## Li3InF6 (P21/c)
r2SCAN results
energy above hull: 43 meV/atom
cohesive energy: 4.24 eV/atom
density: 3.90 g/cm³

## AgAlTeSe (I212121)
r2SCAN+rVV10 results
energy above hull: 27 meV/atom
cohesive energy: 3.57 eV/atom
density: 5.22 g/cm³
formation energy with spin-orbit coupling: -0.534 eV/atom

## Br4 I2 K2 Zr1 (C2/m, #12)
r2SCAN+rVV10 results
energy above hull: 13 meV/atom
cohesive energy: 3.51 eV/atom
density: 3.89 g/cm³
formation energy with spin-orbit coupling: -1.656 eV/atom

## H1 K1 O1 (Cmc2₁, #36)
r2SCAN results
energy above hull: 0.0 meV/atom
cohesive energy: 3.45 eV/atom
density: 2.29 g/cm³
lab value: H1 K1 O1 (P21/m): cohesive energy = 980.82 kJ/mol, or 3.3885 eV per atom (enthalpy of atomisation at 298 K); H1 K1 O1 (α, P21/m): density = 2.12 g/cm³ (298 K)

## O8 Pu1 Sc2 Y1 (Cmmm, #65)
r2SCAN results
energy above hull: 117 meV/atom
cohesive energy: 6.43 eV/atom
density: 5.76 g/cm³
formation energy with spin-orbit coupling: -3.306 eV/atom

## BaSr2Si3O9 (P-1)
r2SCAN results
energy above hull: 2 meV/atom
cohesive energy: 6.27 eV/atom
density: 4.13 g/cm³

## Ca1 K2 Np1 Se4 (P2/m, #10)
r2SCAN+rVV10 results
energy above hull: 0.0 meV/atom
cohesive energy: 4.29 eV/atom
density: 4.76 g/cm³

## B4 Fe1 Gd1 (Pbam, #55)
r2SCAN results
remark: One compound that might be among its lowest competing phases, Gd2Fe7B7 (from the Materials Project, space group Pccn, with 128 atoms in its primitive cell), went uncalculated, so the energy above the hull may be too low
energy above hull: 0.0 meV/atom